Calculated properties

Compound & Space group & Case & Method & Remark & Result & expt. \\
\hline
TlI3 (010) surface & #62 & 12.4 Å thin film & SevenNet-l3i5 (machine-learned potential) & - & surface energy σ 0.02 J m-2 & - \\
MnIn2S2Se2 & #1 & - & hybrid DFT (HSE06) & - & ΔEf -0.81 eV atom⁻¹ & - \\
Mg2IrZn & #59 & - & DFT (r2SCAN) & - & DOS(EF) 0.38 per eV per atom & - \\
Zn2GeSiP4 & #82 & - & DFT (r2SCAN) & - & hole Fröhlich coupling constant 0.17; electron polaron coupling constant α 0.19 & - \\
orthorhombic GaO2H (100)/PbFCl-type barium hydride chloride (001) interface & - & - & r2SCAN+rVV10 with HSE06 band edges & - & VBO (film relative to the substrate) -2.26 eV; CBO (film relative to the substrate) -1.17 eV & - \\
Ba2Sr4As3O2 & I4/mmm & - & r2SCAN+rVV10 & - & σ_abs/V for a small spherical nanoparticle in water at λ = 400–700 nm 4.2 μm²/μm³; σ_abs/V for a small spherical nanoparticle in water at λ = 700–1350 nm 6.9 μm²/μm³ & - \\
CsNdW2O8 & #15 & - & DFT (r2SCAN) & - & volume 14.4 A^3/atom & - \\
Sr2Mg4Ga3Al & #115 & - & DFT (r2SCAN) & - & imaginary part of the dielectric constant due to interband transitions at 3 eV 15; imaginary part of the dielectric constant due to interband transitions at 5 eV 3.2 & - \\
CaFe2Si4O12 & C2 & - & r2SCAN+U & - & 1D u_rms(Ca) at 298 K 0.085 Å; 1D u_rms(Fe) at 298 K 0.067 Å; 1D u_rms(Si) at 298 K 0.063 Å; 1D u_rms(O) at 298 K 0.080 Å & - \\
Mg3ZnZr4Bi4 & I4mm & - & DFT (r2SCAN) & without LO-TO splitting & highest-frequency Γ mode without LO–TO splitting 243 cm^-1 & - \\
glassy Si0.43La0.37Ta0.2O0.978N0.625 & - & - & a learned potential & - & density 5.517 g/cm^3; atomic number density ρ0 69.708 atoms/nm³; average cation CN 5.468 & - \\
GdCuO2 & P63/mmc & -2% biaxial strain in the (0001) plane & DFT (r2SCAN) & - & lowest ω_opt(Γ) (< 0 if imaginary) 29.27 cm^-1 & - \\
Ti2Ge3Si & C2221 & - & DFT (r2SCAN) & - & elastic shear modulus 99 GPa; Young's modulus 235 GPa & - \\
La2OsPd & #38 & - & PET-OMat-S (machine-learned potential) & doubtful: it relaxed to a cell whose proportions differ from the given one's by over 8% & ΔEf -0.34 eV atom⁻¹ & - \\
Ba2BiCl & #166 & - & r2SCAN+rVV10 shifted to the HSE06 gap & - & computed absorption onset relative to the band gap 0.18 eV; photon energy at which the direct absorption coefficient reaches 10 μm⁻¹ 1.85 eV; direct absorption coefficient at 589 nm 15 per μm; ideal solar conversion efficiency of a 0.5 micron thick PV cell without phonon-assisted absorption 27.3 % & - \\
Ca2PtZn & #38 & - & DFT (r2SCAN) & - & intrinsic resistivity at 300 K 16.8 μΩ·cm & - \\
Ni3Ti-type TiPd3 & - & As(Ti) (site 2 of 2), x_As = 8.33% & AM05 & doubtful: the average over energy may be far from the value at the Fermi level itself, and can even change the other way & density of states within about 0.4 eV of the Fermi energy 0.425 states/eV per atom & - \\
Sc2ZrAl & #123 & - & DFT (r2SCAN) & the magnetic order is undecided & largest atom-resolved magnetic moment 0.37 Bohr magnetons; μ0M 0.00 T; absolute spin polarisation at the Fermi level 0.00 %; E(lowest non-FM order) − E(FM) -1 meV per magnetic atom & - \\
RbNi(CN)2Br & #139 & - & DFT (r2SCAN) & - & distance to the convex hull 178 meV/atom; E_coh 4.90 eV atom⁻¹; density 3.19 g/cm^3 & - \\
HfCoP & P-6m2 & - & PBEsol+DMFT & - & maximum long-time d-shell magnetic moment in the paramagnetic phase 0.140 Bohr magnetons; largest instantaneous d-shell magnetic moment 1.358 Bohr magnetons; quasiparticle mass enhancement 1/Z 1.243 & - \\
Ir4CoPtNi2 & #115 & 1:1 superlattice & DFT (r2SCAN) & - & density of states within about 0.4 eV of the Fermi energy 1.175 states/eV per atom & - \\
NaAl(SO4)2 & #12 & - & DFT (r2SCAN) & - & C11 117 GPa; C12 53.5 GPa; C13 11.6 GPa; C22 232 GPa; C23 26.2 GPa; C33 52.0 GPa & - \\
glassy (ZrO2)0.52(HfO2)0.35(Ta2O5)0.13 & - & - & r2SCAN+rVV10 & a learned potential made the glass & density 7.36 g/cm^3 & - \\
Ca4P6O19 & #2 & F(O), most favourable growth environment for this defect, position 2i, (x, y, z) = (0.18, 0.97, 0.44) & r2SCAN with HSE06 band edges & - & defect formation energy with EF halfway between the VBM and CBM 1.09 eV & - \\
KB3H8 & #63 & - & hybrid DFT (HSE06) & - & computed electronic band gap 7.00 eV & - \\
C5H9Al3FN2O12P3 & #2 & - & r2SCAN+rVV10 & - & electric field gradient (EFG) Vzz at fluorine nuclei -7.06 ×10²¹ V/m²; asymmetry parameter of the electric field gradient at F 0.51 & - \\
Ti3InGa2 & #123 & - & DFT (r2SCAN) & - & CIELAB lightness 75; a* value 0.00; CIELAB b* (+ yellow, − blue) 2; CIELAB chroma 2 & - \\
W4Ru & #87 & - & PET-OMAD-S (machine-learned potential) & - & polycrystalline shear modulus in the Voigt-Reuss-Hill approximation 106.3 GPa; aggregate Young's modulus Y (VRH) 285.4 GPa; elastic stiffness c11 436.0 GPa; elastic stiffness c12 213.1 GPa; elastic stiffness c13 248.7 GPa; elastic stiffness c33 415.7 GPa & - \\
SrPdIn6 & #123 & - & DFT (r2SCAN) & - & ρλ along the worst axis 28.1 ×10⁻¹⁶ Ω m² & - \\
LiIn2VCl6 & #166 & - & r2SCAN+U & - & distance to the convex hull 80 meV/atom; density 3.47 g/cm^3 & - \\
YAgSe2 & P-421m & holes & r2SCAN + spin-orbit coupling & - & (PF/τ)_max (300 K) 6.8 ×10¹⁰ W/(m K² s); (PF/τ)_max (600 K) 24 ×10¹⁰ W/(m K² s); (PF/τ)_max (900 K) 45 ×10¹⁰ W/(m K² s) & - \\
Ba2BiInSe5 & #36 & - & r2SCAN+D3 & - & lattice parameter a 4.322 Å; b 19.101 Å; unit-cell parameter c 13.248 Å & a = 4.328, b = 19.117, c = 13.181 Å (293 K, diffraction, on the paper's own axes) \\